First-principles data

1. AgRuS₃ (#14): r2SCAN+rVV10 atomic volume 16 A^3/atom
2. Zr6C2ON3 (C2/m): r2SCAN atomic volume 12 A^3/atom
3. CaSnAs₂O₈ (#12): SevenNet-l3i5+D3(BJ) (machine-learned potential) atomic volume 14 A^3/atom
4. Sr2CoO2Cl2 (I4/mmm): r2SCAN+U atomic volume 18 A^3/atom
5. Pt12CuSn3 (P4/mmm): r2SCAN atomic volume 16 A^3/atom
6. Mg₆Rh₃Sn (#123): PBEsol atomic volume 17 A^3/atom
7. Co2Cu5Ni (P2/m): EAM (force field) atomic volume 12 A^3/atom
8. Cs2ScBr5 (P4/mmm): BLYP atomic volume 47 A^3/atom
9. Ag3PO4 (P-3m1), +1% uniaxial strain along [11-20]: r2SCAN atomic volume 14 A^3/atom; vs expt.: unstrained Ag3PO4 (P-43n): volume 13.68 Å³/atom (diffraction)
10. Sc₅SeS₄ (#71), -0.5% strain applied along the [100] axis: r2SCAN atomic volume 18 A^3/atom
11. InScAl₆N₈ (#156): r2SCAN atomic volume 11 A^3/atom
12. Mg₂In₆Ga (#12): r2SCAN atomic volume 24 A^3/atom
13. ScZrTaO₆ (#102): r2SCAN atomic volume 12 A^3/atom
14. V₆Al₂Sn (#12): r2SCAN atomic volume 15 A^3/atom
15. Mg₄CdZnS₆ (#10), 2 GPa: r2SCAN+D4 atomic volume 17 A^3/atom
16. VPd₆Tl (#225): r2SCAN atomic volume 16 A^3/atom
17. InSn₄As₅ (#160): r2SCAN+rVV10 atomic volume 32 A^3/atom
18. KMg₄P₃ (#63): r2SCAN atomic volume 23 A^3/atom
19. Al₃Ga₃N₃P₂As (#1): PBEsol atomic volume 15 A^3/atom
20. YNi₂Ga₃ (#191): r2SCAN atomic volume 15 A^3/atom
21. C₁₆H₁₁N₅O₇ (#2): r2SCAN+rVV10 atomic volume 10 A^3/atom
22. CaGaSn (#194): SevenNet-l3i5 (machine-learned potential) atomic volume 26 A^3/atom
23. MgTi₂Co₂Ir₂Al (#115): r2SCAN atomic volume 14 A^3/atom
24. BaRhSi₃ (#107): SevenNet-0 (machine-learned potential) atomic volume 20 A^3/atom